| Crystal | Symmetry | System | experimental value | Functional | Remark | Result |
|---|---|---|---|---|---|---|
| YAP (yttrium orthoaluminate) | - | - | YAlO3 (P63/mmc): volume 12.34 Å³/atom (diffraction) | r2SCAN+rVV10 | - | volume 10.1 Å³ per atom |
| TiNiSi-type LaPtSn(1 0 1) surface | Pnma | - | - | RPBE | - | adsorption energy of H by RPBE -0.30 eV; adsorption energy of OH by RPBE -1.30 eV; adsorption energy of H less that of OH by RPBE 1.01 eV |
| VPd2 on β-Ga2O3(010) | - | - | - | DFT-r2SCAN | - | interface energy 0.94 J/m² |
| CsAgTcF6 | P-31c | - | - | DFT-r2SCAN | - | electron density of states mass 25 m_e; effective density of conduction states at 300 K 3.2e+21 per cm³; distance to the next conduction band of its spin 0.00 eV; hole density of states mass 25 m_e; effective density of valence states at 300 K 3.2e+21 per cm³; distance to the next valence band of its spin 0.00 eV |
| strontianite (SrCO3) | Pnma | - | - | DFT-r2SCAN | - | rms displacement along one axis at 298 K (Sr) 0.087 Å; rms displacement along one axis at 298 K (C) 0.086 Å; rms displacement along one axis at 298 K (O) 0.106 Å |
| TaFeNiIr | Pmmm | - | - | r2SCAN with spin–orbit coupling | - | orbital moments (spins along b, Ta) -0.022 μB; orbital moments (spins along b, Fe) 0.077 μB; orbital moments (spins along b, Ni) -0.014 μB; orbital moments (spins along c, Ta) -0.028 μB; orbital moments (spins along c, Fe) 0.081 μB |
| Ge4SeTe3 | Pm | +0.8% uniaxial strain along [100] | - | DFT-r2SCAN | doubtful: the cells may differ in a second way, such as a distortion that only some of them made, so their differences needn't come from the stated change | electron effective mass 0.30 electron masses |
| LiCe₂Ag₃S₆ | C2/m | - | - | DFT-r2SCAN | - | hole mass (along c) 0.41 m_e; hole mass (along b) 1.5 m_e; hole mass (normal to the bc plane) 30 m_e |
| Mg₄Rh₃Au | R-3m | - | - | DFT-r2SCAN | metallic, and in good metals electrons carry most of the heat | bulk over shear modulus 1.99; longitudinal sound speed 4.97 km/s; transverse sound speed 2.73 km/s; mean sound speed 3.04 km/s; Debye temperature 366 K; minimum lattice thermal conductivity 0.95 W/(m K) |
| BaCu2(PO4)2·H2O | P212121 | - | - | r2SCAN shifted to the HSE06 gap | - | refractive index at long wavelengths 1.73; electronic permittivity 2.98; refractive index at 589 nm 1.76; birefringence at long wavelengths 0.009; birefringence at 589 nm 0.010; Abbe number 31 |
| Ba₃Hf₂O₇ | I4/mmm | K dopant on a Ba site, crystallographic site 4e, x/a = 0, y/b = 0, z/c = 0.19 | - | DD-RSH-CAM | - | transition level above valence band (+1/0) 1.36 eV; transition level below conduction band (+1/0) 5.05 eV; transition level above valence band (0/-1) 1.64 eV; transition level below conduction band (0/-1) 4.77 eV |
| La₄NiPt₃Sn₂ | Cm | +2% (010) biaxial strain | - | r2SCAN+rVV10 | - | computed band gap 0.00 eV |
| Mn₆FeCo₅ | Immm | - | - | DFT-r2SCAN | - | computed band gap 0.00 eV |
| CsRbPdS2 | Imm2 | - | - | DFT-HSE06 | - | computed least direct gap 2.74 eV; computed band gap with spin-orbit coupling 2.20 eV |
| CaCu₂SiSe₄ | I-42m | - | - | r2SCAN+D4 | - | lowest optical phonon at the zone centre (negative if imaginary) 35.99 cm⁻¹; mean electronic relative permittivity 7.048; long-wavelength refractive index (mean over directions) 2.655 |
| Sc4SnN3 | P63/mmc | - | - | DFT-r2SCAN | - | interband ε2 (0.5 eV) 34; interband ε2 (0.75 eV) 27; interband ε2 (1 eV) 26; interband ε2 (1.25 eV) 28; interband ε2 (1.5 eV) 21; interband ε2 (2 eV) 7.3 |